Computed values

With r2SCAN+rVV10, we obtain for orthorhombic LaZnInSe3 (space group Cmcm) a formation energy from the elements of -1.25 eV/atom.

With r2SCAN+U+rVV10, we obtain for monoclinic NaCuMnCl5 (space group C2/c) a magnitude of the Cu quadrupole coupling constant of 68.4 MHz, a highest nuclear quadrupole resonance frequency of copper of 34.3 MHz, a main component Vzz of the EFG tensor at Mn of -7.65 ×10²¹ V/m², an asymmetry parameter of the electric field gradient at Mn of 0.51, a magnitude of the Mn quadrupole coupling constant of 61.0 MHz and a highest nuclear quadrupole resonance frequency of manganese of 17.5 MHz.

Calculations on the H(i)-Al(Si) associate in Si with HSE06 yield a defect magnetic moment μ in the q = 0 state of 0 μB.

Calculations on orthorhombic ordered Mg0.5Zn0.5O (space group Pmn21) (+1.6% (001) biaxial strain, out-of-plane dimension fixed) with MACE-MPA-0 (machine-learned potential) yield an elastic strain energy of 5.086 meV atom⁻¹ and an average in-plane stress (σxx + σyy)/2 (tensile > 0) of 3.828 GPa.

With HSE06 with r2SCAN's spin-orbit shift, we obtain for a vertical SnSe2/ZrSe2 heterostructure of monolayers a calculated band gap of ZrSe2 of 1.075 eV and a calculated band gap of SnSe2 of 1.452 eV.

Calculations on triclinic C24H32Lu2O22 (space group P-1) with r2SCAN+rVV10 yield an average Bader charge of Lu of 2.33 e, an average Bader charge of H of 0.43 e, an average Bader charge of C of 0.41 e and an average Bader charge of O of -1.28 e.

Calculations on tetragonal HoIr2Si2 (space group P4/nmm) with r2SCAN yield a bulk modulus B of 198 GPa.

Calculations on V2CrCo (space group P4/mmm) with r2SCAN yield a d ln M/d ln V of 4.64 and a bulk modulus of 173 GPa.

Calculations on HfNbGa2 (space group Amm2) with r2SCAN yield a C11 of 258 GPa, a C12 of 118 GPa, a C13 of 81.1 GPa, a C22 of 174 GPa, a C23 of 130 GPa and a C33 of 264 GPa.

With r2SCAN, we obtain for Nb12InSb3 (space group Pmmm) a bulk modulus B of 175 GPa.

Experimentally, CuInS2 (I-42d) has a highest zone-centre phonon of 328 cm⁻¹ (infrared spectroscopy). With r2SCAN, harmonic, we obtain for chalcopyrite CuInS2 (space group I-42d) (remark: without LO-TO splitting) an ω_max(Γ) of 320 cm^-1.

With r2SCAN+rVV10, we obtain for a TiSi2(001) [Fddd]/Rb2PbCl6(111) [Fm-3m] stack a minimum interfacial distance of 2.27 Å and an interface dipole Δ of -1.43 eV.